DFT results

compound, symmetry, system, functional, result, experimental value
Sr2HgN2, I4/mmm, -, DFT (PBEsol), c33 194.4 GPa; c44 25.26 GPa; Voigt-Reuss-Hill Poisson ratio ν_VRH 0.265; aggregate compressional wave velocity VP 4.221 km/s; transverse acoustic velocity vT in polycrystalline form 2.386 km/s; θD from elastic constants 292.4 K, -
zinc-blende InP, F-43m, at 6 GPa, r2SCAN meta-GGA, atomic volume 24 Å^3/atom, InP (F-43m) at ambient pressure: volume = 25.27 Å³/atom (diffraction)